First-principles data

tetragonal FeCuSb [P4/nmm] by r²SCAN with spin–orbit coupling => spin magnetization 0.63 T; vs measured: saturation moment per atom = 0.5667 μB (polycrystal, 2 K, SQUID magnetometry)
trigonal TiCoNi [P3̄m1] by r²SCAN with spin–orbit coupling => spin magnetization 0.36 T
orthorhombic Pd₁₃Cu₃ [Amm2] by r²SCAN with spin–orbit coupling => spin magnetization 0.16 T
orthorhombic Fe₅Co₆Ir [Cmmm] by r²SCAN with spin–orbit coupling => spin magnetization 2.23 T
cubic TiMnFeGa [F4̄3m] by r²SCAN with spin–orbit coupling => spin magnetization 0.91 T
tetragonal NiCu [I4₁/amd] by r²SCAN with spin–orbit coupling => spin magnetization 0.23 T
hexagonal HfFeAl [P6̄2m] by r²SCAN with spin–orbit coupling => spin magnetization 0.07 T
Fe5Pt6Zn [C2/m] by r²SCAN with spin–orbit coupling => spin magnetization 1.26 T
orthorhombic Mg₆Co₂In [Immm] by r²SCAN with spin–orbit coupling => spin magnetization 0.17 T
hexagonal Y₆FeTe₂ [P6̄2m] by r²SCAN with spin–orbit coupling => spin magnetization 0.08 T
monoclinic HfVTe₄ [P2/m] by r²SCAN with spin–orbit coupling => spin magnetization 0.09 T
NiPd5Au2 [Pbam] by r²SCAN with spin–orbit coupling => spin magnetization 0.19 T
tetragonal MnNi₁₅As₄ [P4/mmm] by r²SCAN with spin–orbit coupling => spin magnetization 0.56 T
La2CoCuAu [Cmcm] by r²SCAN with spin–orbit coupling => spin magnetization 0.10 T